First-principles data

TaCl5 (C2/m) by DFT-PBEsol => formation energy -1.40 eV per atom [measured: formation enthalpy -859 kJ/mol (monoclinic, 298 K)]
Sc₂AsSe (P4/mmm) by MACE-MPA-0 (machine-learned potential) => formation energy -1.54 eV per atom
Cd₄GeSiO₈ (P2/m) by LAK (remark: doubtful: it includes the strain energy of another functional's geometry) => formation energy -1.75 eV per atom
ZrNbSiGe (Pmmm) by DFT (r2SCAN) => formation energy -0.41 eV per atom
PtSe (P4₂/m) by hybrid DFT (HSE06) => formation energy -0.48 eV per atom
Ti3O5(SeO3) (P1) by DFT (r2SCAN) => formation energy -2.59 eV per atom
L12 triiron aluminide by DFT (r2SCAN) => formation energy -0.17 eV per atom [measured: Fe3Al (Fm-3m): formation enthalpy -78 kJ/mol (assessed experimental data)]
spinel tricobalt tetrasulfide by BEEF-vdW, with its ensemble's spread => formation energy -0.39 eV per atom [measured: formation enthalpy -360 kJ/mol (298 K, thermochemical tables)]
La₃Ni (Pnma) by hybrid DFT (HSE06) => formation energy -0.18 eV per atom [measured: formation enthalpy -52.1 kJ/mol]
Hf2ZrO (P63/mmc) by DFT (r2SCAN) => formation energy -1.30 eV per atom
HfSc₂Au (P4/mmm) by DFT (r2SCAN) => formation energy -0.40 eV per atom
PtCoNi (P3m1) by DFT-PBEsol => formation energy 0.06 eV per atom
CuSb₄I₁₁Br₈Cl₂₄ (P-1) by rev-vdW-DF2 => formation energy -0.45 eV per atom
TiRu6Al5 (Cmmm) by DFT (r2SCAN) => formation energy -0.76 eV per atom
CaCdIn(OH)S₃ (P3m1) by HSE06+D3 => formation energy -1.31 eV per atom
SrPdCd₂ (Cmcm) by DFT (r2SCAN) => formation energy -0.52 eV per atom